DFT results

With HSE06, we obtain for MnGe (space group P6/mmm) (on the lattice of MnSn) a frequency of the lowest Γ-point optical mode (negative values denote imaginary frequencies) of 58.08 cm-1.

Calculations on Li$_6$OTe$_2$ (space group P$\bar{3}$m1) with r²SCAN yield a frequency of the lowest Γ-point optical mode (negative values denote imaginary frequencies) of 91.33 cm-1, an average high-frequency dielectric constant of 5.240, a n$_∞$ (orientational average) of 2.289 and a birefringence n$_∥$ − n$_⊥$ relative to the optic axis of 0.081.

Calculations on CaAgSb (space group P63mc) with SevenNet-0+D3(BJ) (machine-learned potential) yield a frequency of the lowest Γ-point optical mode (negative values denote imaginary frequencies) of 66.73 cm-1.

With BEEF-vdW, we obtain for CoSi$_2$WZr (space group I$\bar{4}$m2) a frequency of the lowest Γ-point optical mode (negative values denote imaginary frequencies) of 111.8 cm-1.

With r²SCAN, we obtain for AgTi$_2$V (space group P4$_2$/mmc) a frequency of the lowest Γ-point optical mode (negative values denote imaginary frequencies) of 114.4 cm-1.

Calculations on MoFe3Si2 (space group P4/mmm) (+0.8% uniaxial strain along [001]) with HSE06 yield a frequency of the lowest Γ-point optical mode (negative values denote imaginary frequencies) of 144.0 cm-1.

Calculations on AsBiPSbTi$_4$ (space group P2/m) (+1.5% biaxial strain in the (001) plane) with r²SCAN yield a frequency of the lowest Γ-point optical mode (negative values denote imaginary frequencies) of 63.74 cm-1.

Calculations on Au$_2$Nb$_3$ (space group I4/mmm) (+3% uniaxial strain along [100]) with PET-OMat-S (machine-learned potential) yield a frequency of the lowest Γ-point optical mode (negative values denote imaginary frequencies) of 79.10 cm-1.

With PET-MAD-S 1.6 (machine-learned potential), we obtain for Al$_4$AsSb$_3$ (space group R$\bar{3}$m) (at 6 GPa) a frequency of the lowest Γ-point optical mode (negative values denote imaginary frequencies) of 68.22 cm-1.

With GGA-PBEsol, we obtain for PRhTa (space group P$\bar{6}$2m) a frequency of the lowest Γ-point optical mode (negative values denote imaginary frequencies) of 108.1 cm-1.

Calculations on 2H-niobium disulfide (+2.4% biaxial strain in the (0001) plane, other dimensions held) with rVV10 yield a frequency of the lowest Γ-point optical mode (negative values denote imaginary frequencies) of 29.59 cm-1.

With PET-OMat-S (machine-learned potential), we obtain for CuNi$_3$Ti$_4$ (space group Pmmm) a frequency of the lowest Γ-point optical mode (negative values denote imaginary frequencies) of -68.57 cm-1.

With r²SCAN, we obtain for hcp silver (+6.75% shear strain between [0001] and [11-20]) a frequency of the lowest Γ-point optical mode (negative values denote imaginary frequencies) of 57.88 cm-1.

Calculations on alpha-lithium oxide (+2.4% biaxial strain in the (110) plane, other dimensions held) with AM05 yield a frequency of the lowest Γ-point optical mode (negative values denote imaginary frequencies) of 371.9 cm-1, an average high-frequency dielectric constant of 2.897 and a n$_∞$ (orientational average) of 1.702. Experimentally, unstrained Li2O (Fm-3m) has an electronic permittivity of 2.68 (infrared reflectivity) and a refractive index of 1.644 (at 589.3 nm, 293 K).

Calculations on NiPt$_2$Ru$_5$ (space group I4/mmm) with GGA-PBEsol yield a frequency of the lowest Γ-point optical mode (negative values denote imaginary frequencies) of 103.1 cm-1.

With r²SCAN, we obtain for Nb$_2$W$_3$ (space group R$\bar{3}$m) a frequency of the lowest Γ-point optical mode (negative values denote imaginary frequencies) of 160.2 cm-1.

With GGA-PBEsol, we obtain for As$_4$MgSn$_2$Zn (space group I$\bar{4}$) a frequency of the lowest Γ-point optical mode (negative values denote imaginary frequencies) of 56.27 cm-1, a mean κ$_{lat}$ (T = 300 K) of 9.193 W/mK, a lattice contribution to the thermal conductivity normal to the c axis at 300 K of 8.986 W/mK and an isotopically pure lattice thermal conductivity κ$_{pure}$ at 300 K, averaged over x, y and z of 9.367 W/mK.

With GGA-PBEsol, we obtain for AuAl2S3I (space group Cm) a frequency of the lowest Γ-point optical mode (negative values denote imaginary frequencies) of -33.64 cm-1.

Calculations on TeTi$_5$ (space group Cmmm) (at 12 GPa) with PET-OMAD-S (machine-learned potential) yield a frequency of the lowest Γ-point optical mode (negative values denote imaginary frequencies) of 95.19 cm-1.

Calculations on LaSc2Al3 (space group P4/mmm) with HSE06 yield a frequency of the lowest Γ-point optical mode (negative values denote imaginary frequencies) of 98.60 cm-1.

With GGA-PBEsol, we obtain for GeSi$_4$Sn$_3$ (space group Pmm2) (+1.6% biaxial strain in the (010) plane) a frequency of the lowest Γ-point optical mode (negative values denote imaginary frequencies) of 62.64 cm-1.

With PET-OMat-S (machine-learned potential), we obtain for C49 titanium disilicide a frequency of the lowest Γ-point optical mode (negative values denote imaginary frequencies) of 180.9 cm-1.

With AM05, we obtain for MgSe$_2$ (space group R$\bar{3}$m) (+3.6% biaxial strain in the (0001) plane, other dimensions held) a frequency of the lowest Γ-point optical mode (negative values denote imaginary frequencies) of 78.72 cm-1.

With SG4, we obtain for AlB2 (space group P6/mmm) (+1.2% uniaxial strain along [11-20]) a frequency of the lowest Γ-point optical mode (negative values denote imaginary frequencies) of 295.1 cm-1.